Computed values

r2SCAN+rVV10 run on C₁₅H₁₂N₂OS (P1̄, triclinic) finished: S quadrupolar coupling constant CQ (absolute value) = 35.4 MHz, highest nuclear quadrupole resonance frequency of sulfur = 19.2 MHz
r²SCAN run on Sr₂PdHfO₆ (P2₁/c, monoclinic), at 300 K finished: single-grain lattice thermal conductivity κl (a axis, 100 nm grain) = 2.9 W/(m K), b-axis lattice thermal conductivity of a single 100 nm grain = 3.0 W/(m K), lattice thermal conductivity κL of an individual 100 nm crystallite along the c axis = 2.9 W/(m K)
r²SCAN run on LaMnNiC₂ (I4̄m2, tetragonal) finished: reflectivity (450 nm) = 47 %, reflectivity (550 nm) = 51 %, reflectivity (633 nm) = 49 %, reflectivity (650 nm) = 50 %
r2SCAN+rVV10 with HSE06 band edges run on Ba₂GeSb₄S₁₀ (P4₂/mbc, tetragonal), antimony-site tin (Sn_Sb), site 8h at 0.13 0.41 0 (remark: further charges may be stable) finished: ε(−/0) − Ev = 0.38 eV, Ec − ε(−/0) = 1.48 eV
GGA-PBEsol run on Co3Ga2B2 (Cmmm) finished: lowest ω_opt(Γ) (< 0 if imaginary) = 76.71 cm⁻¹
AFQMC on the volume (with the RPA's size correction) run on post-perovskite aluminum oxide finished: B0 (AFQMC) = 207 GPa, V_AFQMC = 8.22 Å³ per atom, relative AFQMC correction to the equilibrium volume = 0.6 % [experiment: Al2O3 (R-3c): volume 8.47 Å³/atom (diffraction); Al2O3 (phase not stated): bulk modulus 243 GPa (ceramic)]
r²SCAN run on Cu₀.₅Zn₀.₅WO₄ (P2/c, monoclinic), randomly mixed alloy (remark: The cell didn't keep the structure that is given, since it was strained by 5%, so its values are those of a distorted form) finished: E_f = -1.96 eV per atom
GGA-PBEsol run on Ti₂MoAu (P4/mmm, tetragonal) finished: elastic modulus C13 = 125.2 GPa, elastic modulus C33 = 256.4 GPa, elastic modulus C44 = 34.94 GPa, direction-averaged ωp = 4.398 eV, bare in-plane plasma frequency ωp,ab = 4.476 eV, c-axis Drude plasma frequency = 4.238 eV
r²SCAN run on Ti₂VPt (P4₂/mmc, tetragonal) finished: unscreened free-electron (Drude) plasma energy = 3.31 eV, smallest principal value of unscreened ħω_p = 2.45 eV, energy of the lowest plasmon mode = 13.56 eV, Q_LSP (−ε′/ε″) at 633 nm = 0.43, absorptance averaged over the solar spectrum in the opaque limit = 35 %, visible light transmittance of a 10 nm film = 18 %
SevenNet-0 (machine-learned potential) run on LiInSSe (I212121) finished: lowest ω_opt(Γ) (< 0 if imaginary) = 73.66 cm⁻¹
r²SCAN run on ZnZrPd₂ (P6₃/mmc, hexagonal), on the lattice of MgZrPd2 finished: calculated bandgap energy = 0.00 eV
vdW-DF2 run on LaPt₄CuGa₂ (R3̄m, rhombohedral) finished: average DOS within approximately ±0.2 eV of the Fermi level = 0.461 states/eV per atom
r2SCAN+rVV10 run on Ba₂Ge₂Se₅ (Pnma, orthorhombic) finished: avg. on-site spring constant k of Ba = 58 N/m, avg. on-site spring constant k of Ge = 159 N/m, avg. on-site spring constant k of Se = 94 N/m
r2SCAN+rVV10 with HSE06 band edges run on cubic Cu₃VS₄(110) covered by η′-Cu₆Sn₅(001) (remark: this method failed a lab check: a barrier's change between two metals on one substrate) finished: electron Schottky barrier = 0.59 eV, hole Schottky barrier = 1.41 eV
HSE run on KIn₂GaBr₄ (P2/m, monoclinic) finished: calculated bandgap energy = 2.11 eV
r2SCAN with HSE06 band edges run on Zn2WO4 (C2/c), Cl on O's site, site 8f at 0.15 0.29 0.68 (remark: further charges may be stable) finished: ZPL energy for electron capture by the 0 charge state = 0.97 eV, classical barrier for nonradiative electron capture in the 0 charge state = 0.00 eV